Compound & Space group & Case & Theory & Result & observed \\
\hline
monoclinic Y$_{4}$AsP$_{2}$ & C2/c & - & PBEsol, harmonic & PBEsol first phonon gap edge ratio (upper/lower, 1 if gapless) 1.28; PBEsol zero-point energy 34.2 meV/atom; harmonic lattice entropy at 298 K from PBEsol phonons 219.8 J/(mol K); harmonic C$_{v}$(298 K) from PBEsol 161.7 J/(mol K) & - \\
NaCl-type LaBi & - & - & PBEsol & average linear thermal expansion coefficient at room temperature 10.92 10⁻⁶/K; thermodynamic Grüneisen parameter γ$_{th}$ at room temperature 1.505; C$_{p}$ at room temperature 49.76 J/(mol K); standard entropy at 298.15 K 94.60 J/(mol K) & - \\
cubic Dy$_{3}$InN & Pm$\bar{3}$m & - & a learned potential, quasi-harmonic to first order, at constant pressure, on a structure that the potential relaxed and DFT didn't & heat capacity at constant pressure at 300 K by a learned potential 117.0 J/(mol K) & - \\
half-Heusler HfNiSn & F$\bar{4}$3m & - & PBEsol & min. optical phonon freq. at Γ (imag. as negative) 173.1 cm^-1; average linear thermal expansion coefficient at room temperature 7.871 10⁻⁶/K; thermodynamic Grüneisen parameter γ$_{th}$ at room temperature 1.559; C$_{p}$ at room temperature 71.46 J/(mol K); standard entropy at 298.15 K 99.27 J/(mol K) & - \\
tetragonal Pb$_{2}$SnSSe$_{2}$ & I4mm & - & PBEsol & min. optical phonon freq. at Γ (imag. as negative) 27.61 cm^-1; average linear thermal expansion coefficient at room temperature 20.04 10⁻⁶/K; in-plane (⊥ c) coefficient of linear thermal expansion at room temperature 19.85 10⁻⁶/K; α$_{c}$ at room temperature 20.41 10⁻⁶/K; thermodynamic Grüneisen parameter γ$_{th}$ at room temperature 2.224; C$_{p}$ at room temperature 152.34 J/(mol K) & - \\
TaIrSi & Pnma & - & a learned potential, quasi-harmonic to first order, at constant pressure, on a structure that the potential relaxed and DFT didn't & heat capacity at constant pressure at 300 K by a learned potential 67.2 J/(mol K) & - \\
rhombohedral NaScS$_{2}$ & R$\bar{3}$m & - & PBEsol & standard entropy at 298.15 K 109.80 J/(mol K) & - \\
δ′-LiAl$_{3}$ & Pm$\bar{3}$m & - & PBE & min. optical phonon freq. at Γ (imag. as negative) 208.2 cm^-1; average linear thermal expansion coefficient at room temperature 19.44 10⁻⁶/K; thermodynamic Grüneisen parameter γ$_{th}$ at room temperature 1.632; C$_{p}$ at room temperature 92.72 J/(mol K); standard entropy at 298.15 K 100.08 J/(mol K) & - \\
B1 ZrN & - & - & PBEsol & average linear thermal expansion coefficient at room temperature 6.070 10⁻⁶/K; thermodynamic Grüneisen parameter γ$_{th}$ at room temperature 1.774; C$_{p}$ at room temperature 39.84 J/(mol K); standard entropy at 298.15 K 37.16 J/(mol K) & linear thermal expansion coefficient 7.24 10⁻⁶/K (293 to 1373 K, porosity 4.4%), heat capacity 42 J/(mol K) (cubic), standard entropy 38.9 J/(mol K) (298 K) \\
CsCl-type RhIn & - & - & PBEsol & average linear thermal expansion coefficient at room temperature 11.30 10⁻⁶/K; thermodynamic Grüneisen parameter γ$_{th}$ at room temperature 2.382; C$_{p}$ at room temperature 49.84 J/(mol K); standard entropy at 298.15 K 74.48 J/(mol K) & - \\
CaY2Te4 & C2/m & - & a learned potential, quasi-harmonic to first order, at constant pressure, on a structure that the potential relaxed and DFT didn't & heat capacity at constant pressure at 300 K by a learned potential 170.8 J/(mol K) & - \\
cubic C & Fd$\bar{3}$m & at a pressure of 6 GPa & PBE & average linear thermal expansion coefficient at room temperature 1.010 10⁻⁶/K; thermodynamic Grüneisen parameter γ$_{th}$ at room temperature 0.750; C$_{p}$ at room temperature 6.233 J/(mol K); standard entropy at 298.15 K 2.359 J/(mol K) & C (diamond, Fd-3m) at ambient pressure: linear thermal expansion coefficient 1 10⁻⁶/K (300 K, type IIa), Grüneisen parameter 1.1 (298 K, from expansion), heat capacity 6.1 J/(mol K) (298.15 K), standard entropy 2.38 J/(mol K) (298.15 K) \\
TaBO4 & I41/amd & - & PET-OMAD, quasi-harmonic to first order, at constant pressure (on a structure that the potential relaxed and DFT didn't) & heat capacity at constant pressure at 300 K by a learned potential 91.8 J/(mol K) & - \\
Ti2NbB6 & R-3m & - & PET-OMAD-S (machine-learned potential) & average linear thermal expansion coefficient at room temperature 6.598 10⁻⁶/K; thermodynamic Grüneisen parameter γ$_{th}$ at room temperature 1.535; C$_{p}$ at room temperature 139.14 J/(mol K); standard entropy at 298.15 K 94.14 J/(mol K) & - \\
2H-AgGaO$_{2}$ & - & - & PET-OMAD-S (machine-learned potential) & min. optical phonon freq. at Γ (imag. as negative) 33.01 cm^-1; average linear thermal expansion coefficient at room temperature 8.575 10⁻⁶/K; in-plane (⊥ c) coefficient of linear thermal expansion at room temperature 11.14 10⁻⁶/K; α$_{c}$ at room temperature 3.442 10⁻⁶/K; thermodynamic Grüneisen parameter γ$_{th}$ at room temperature 1.321; C$_{p}$ at room temperature 81.12 J/(mol K) & - \\
Nb2SnSb3 & Fmm2 & - & PBEsol, quasi-harmonic to first order, at constant pressure, with the electrons' part, if any & constant-pressure heat capacity at room temperature calculated with PBEsol 148.2 J/(mol K) & - \\
Be & P63/mmc & - & PBE & min. optical phonon freq. at Γ (imag. as negative) 467.2 cm^-1; average linear thermal expansion coefficient at room temperature 10.18 10⁻⁶/K; in-plane (⊥ c) coefficient of linear thermal expansion at room temperature 11.24 10⁻⁶/K; α$_{c}$ at room temperature 8.052 10⁻⁶/K; thermodynamic Grüneisen parameter γ$_{th}$ at room temperature 1.160; C$_{p}$ at room temperature 15.79 J/(mol K) & linear thermal expansion coefficient 12 10⁻⁶/K (fibre), linear thermal expansion coefficient 12.4 10⁻⁶/K (in the basal plane, 300 K), linear thermal expansion coefficient 11 10⁻⁶/K (along c, 291 to 593 K, X-ray diffraction), Grüneisen parameter 1.2 (295 K, experimental ambient value of the thermodynamic parameter), heat capacity 16 J/(mol K) (273 to 373 K) \\
cubic NiSbS & P2$_{1}$3 & - & PET-OMAD-S (machine-learned potential) & min. optical phonon freq. at Γ (imag. as negative) 88.94 cm^-1; average linear thermal expansion coefficient at room temperature 11.09 10⁻⁶/K; thermodynamic Grüneisen parameter γ$_{th}$ at room temperature 1.570; C$_{p}$ at room temperature 70.35 J/(mol K); standard entropy at 298.15 K 90.30 J/(mol K) & linear thermal expansion coefficient 11.1 10⁻⁶/K (ullmannite, 298 K) \\
tetragonal LiZr$_{2}$MoIn$_{2}$ & P4/mmm & - & a learned potential, harmonic, on a structure that the potential relaxed and DFT didn't & ω$_{upper}$/ω$_{lower}$ of the lowest phonon gap (MLIP, 1 if none) 1.34; vibrational zero-point energy calculated with a machine learning force field 30.2 meV/atom; vibrational entropy at 298 K by a learned potential 211.2 J/(mol K) & - \\
NaNbTe₂ & P6₃/mmc & - & PET-MAD, quasi-harmonic to first order, at constant pressure (on a structure that the potential relaxed and DFT didn't) & heat capacity at constant pressure at 300 K by a learned potential 96.8 J/(mol K) & - \\
hexagonal HgS & P6$_{3}$mc & - & PBEsol & standard entropy at 298.15 K 87.80 J/(mol K) & HgS (phase not stated): standard entropy 82.4 J/(mol K) (298 K) \\
Mg2AsN3 & Cc & - & PET-MAD, harmonic (on a structure that the potential relaxed and DFT didn't) & ω$_{upper}$/ω$_{lower}$ of the lowest phonon gap (MLIP, 1 if none) 1.09; vibrational zero-point energy calculated with a machine learning force field 81.7 meV/atom; vibrational entropy at 298 K by a learned potential 85.8 J/(mol K); MLIP harmonic C$_{V}$(298 K) 103.2 J/(mol K) & - \\
rhombohedral TaHfC$_{2}$ & R$\bar{3}$m & - & PBEsol & min. optical phonon freq. at Γ (imag. as negative) 128.4 cm^-1; average linear thermal expansion coefficient at room temperature 5.133 10⁻⁶/K; in-plane (⊥ c) coefficient of linear thermal expansion at room temperature 5.050 10⁻⁶/K; α$_{c}$ at room temperature 5.299 10⁻⁶/K; thermodynamic Grüneisen parameter γ$_{th}$ at room temperature 1.727; C$_{p}$ at room temperature 75.08 J/(mol K) & TaHfC2 (alloy, Fm-3m): linear thermal expansion coefficient 7.41 10⁻⁶/K (95.7% dense, 298 to 2273 K) \\
LiPt2Be & Fm-3m & - & r2SCAN, harmonic, at constant volume & r2SCAN harmonic phonon heat capacity at 298 K 82.8 J/(mol K) & - \\
trigonal SiGe & P3m1 & - & PET-OMAD-S (machine-learned potential) & standard entropy at 298.15 K 52.54 J/(mol K) & - \\
hexagonal Sr$_{4}$IrPt$_{3}$ & P6$_{3}$/mmc & - & a learned potential, harmonic, on a structure that the potential relaxed and DFT didn't & ω$_{upper}$/ω$_{lower}$ of the lowest phonon gap (MLIP, 1 if none) 1; vibrational zero-point energy calculated with a machine learning force field 19.2 meV/atom; vibrational entropy at 298 K by a learned potential 359.2 J/(mol K) & - \\
tetragonal LuAu$_{2}$ & I4/mmm & - & PBEsol & min. optical phonon freq. at Γ (imag. as negative) 88.57 cm^-1; average linear thermal expansion coefficient at room temperature 12.43 10⁻⁶/K; in-plane (⊥ c) coefficient of linear thermal expansion at room temperature 12.89 10⁻⁶/K; α$_{c}$ at room temperature 11.51 10⁻⁶/K; thermodynamic Grüneisen parameter γ$_{th}$ at room temperature 2.201; C$_{p}$ at room temperature 75.96 J/(mol K) & - \\
tetragonal BInN$_{2}$ & I$\bar{4}$2d & - & PET-OMAD-S (machine-learned potential) & min. optical phonon freq. at Γ (imag. as negative) 155.7 cm^-1; average linear thermal expansion coefficient at room temperature 3.729 10⁻⁶/K; thermodynamic Grüneisen parameter γ$_{th}$ at room temperature 0.924; C$_{p}$ at room temperature 60.28 J/(mol K); standard entropy at 298.15 K 53.24 J/(mol K) & - \\
monoclinic LuHfNbO$_{6}$ & Pc & - & PBEsol, harmonic & PBEsol first phonon gap edge ratio (upper/lower, 1 if gapless) 1; PBEsol zero-point energy 66.1 meV/atom; harmonic lattice entropy at 298 K from PBEsol phonons 180.9 J/(mol K); harmonic C$_{v}$(298 K) from PBEsol 171.9 J/(mol K) & - \\
triclinic Li$_{3}$Fe$_{5}$Mo$_{2}$O$_{10}$ & P$\bar{1}$ & - & PET-OMat, harmonic, on a structure that the potential relaxed and DFT didn't & ω$_{upper}$/ω$_{lower}$ of the lowest phonon gap (MLIP, 1 if none) 1.03; vibrational zero-point energy calculated with a machine learning force field 56.2 meV/atom; vibrational entropy at 298 K by a learned potential 414 J/(mol K) & - \\
trigonal WSi$_{3}$C$_{4}$ & P3m1 & - & PET-OMAD-S (machine-learned potential) & min. optical phonon freq. at Γ (imag. as negative) 84.47 cm^-1; average linear thermal expansion coefficient at room temperature 2.693 10⁻⁶/K; thermodynamic Grüneisen parameter γ$_{th}$ at room temperature 0.761; C$_{p}$ at room temperature 123.44 J/(mol K); standard entropy at 298.15 K 113.04 J/(mol K) & - \\
GdFe3B2 & P6/mmm & - & PBEsol, quasi-harmonic to first order, at constant pressure, with the electrons' part, if any & constant-pressure heat capacity at room temperature calculated with PBEsol 129.0 J/(mol K) & - \\